Computed values

KYbAu2Sb2 in P-3m1 | r2SCAN+rVV10 | formation energy from the elements -0.7 eV/atom
MnSnO4 in I41md | a study of an altermagnet's splitting in HSE06 (with r2SCAN+U's k-mesh correction) (remark: from a coarse k-mesh) | mean altermagnetic spin-splitting energy calculated with the HSE06 hybrid functional 0.032 eV
NiCuBr₄ in No. 4 | r2SCAN+U+rVV10 | max. atomic moment 1.62 μ_B | μ_0M_s 0.00 T | ferromagnetic stabilization energy relative to the lowest competing magnetic order -2.5 meV per magnetic atom
NaN3 in R-3m, at 10 GPa | r²SCAN | a 3.221 Å | lattice parameter c 15.21 Å | crystal density 2.369 g/cm³ | avg. NN distance rNN 1.455 Å | smallest first-neighbour distance of nitrogen 1.171 Å | longest center-to-vertex distance in the N coordination polyhedron 1.171 Å [expt.: NaN3 (F5_1, trigonal, R-3m) at ambient pressure: density 1.846 g/cm³; NaN3 (R-3m) at ambient pressure: a = 3.646, c = 15.223 Å (diffraction)]
ZnMg₂P₂ in No. 156, start: r²SCAN | G0W0 from r2SCAN | G0W0-corrected r2SCAN minimum direct band gap 2.39 eV | Eg,dir − Eg (G0W0 on r2SCAN) 0.51 eV
TaSi2 in P6222, on the lattice of CrSi2 | r²SCAN | density of states within about 0.2 eV of the Fermi energy 0.344 states/eV per atom
ZnCdSSe in No. 160 | PET-OMAD-S (machine-learned potential) | compression modulus 59 GPa
BaAg₂S₂ in No. 164 | r2SCAN+rVV10 | formation energy from the elements -1.1 eV/atom
NiSc₆Si₃ in No. 176 | r²SCAN | crystal density 3.46 g/cm³ | formation energy ΔEcp relative to the most competing phases 88 meV/atom | atomization energy per atom 4.94 eV/atom | electronic density of states at the Fermi level N(EF) 0.63 per eV per atom
Ta3NbB4S2 in P3m1, no spin | r2SCAN+rVV10 | formation energy from the elements -0.9 eV/atom
CoSeO₃·H₂O in No. 4 | r2SCAN+U | formation energy from the elements -1.1 eV/atom
Pd | GGA-PBEsol | compression modulus 206 GPa [expt.: bulk modulus 181 GPa]